First-principles data

1. NiSi2 in Fm-3m: LDA electronic density of states near the Fermi level (within about 0.4 eV) 0.266 states/eV per atom
2. V₅Ga₃ intermetallic in I4/mcm, tetragonal, double counting: fixed, kelvin: 600: PBEsol+DMFT at 600 K with a fixed double counting, paramagnetic E_g (DMFT, paramagnetic) 0.0 eV, mass enhancement m*/m from DFT+DMFT 1.4, γ_DMFT per f.u. 26.4 mJ/(mol K²), largest long-lived local moment of the paramagnet along a single axis from dynamical mean-field theory 0.4 Bohr magnetons, maximum instantaneous local moment along a single axis (DMFT) 1.98 Bohr magnetons
3. BaMgPt in P4/nmm, (001) surface: r²SCAN γ_surf 0.21 J/m2
4. KPtAs (potassium platinum arsenide) in P6₃/mcm, hexagonal: r²SCAN calculated band-gap energy 0.00 eV
5. SrCaPb in F-43m: r²SCAN magnetic moment 0.00 μ_B/atom
6. hcp Li in P6₃/mmc, hexagonal: PBE bulk resistivity × MFP, directional mean 9.511 10⁻¹⁶ Ω m², basal-plane ρλ 9.329 10⁻¹⁶ Ω m², ρ × λ parallel to the c axis 9.899 10⁻¹⁶ Ω m², Poisson's ratio (Hill) 0.354, polycrystalline longitudinal sound velocity 5.914 km s⁻¹, transverse sound velocity v_t of the polycrystalline aggregate 2.812 km s⁻¹ [measured: Li (bcc, Im-3m): Poisson's ratio 0.36 (polycrystal, derived from measured elastic moduli), longitudinal speed of sound 6030 m/s, or 6.03 km/s (293 K); Li (β (bcc, A2), Im-3m): transverse speed of sound 2820 m/s]
7. Ni₂ZnGaGe (nickel zinc gallium germanide) in P3m1, trigonal: r²SCAN elastic shear modulus 68 GPa, Young's modulus E 176 GPa
8. KF (potassium fluoride) in Fm3̄m, cubic: r²SCAN optical dielectric constant calculated with r2SCAN 1.93 [measured: electronic permittivity 1.85]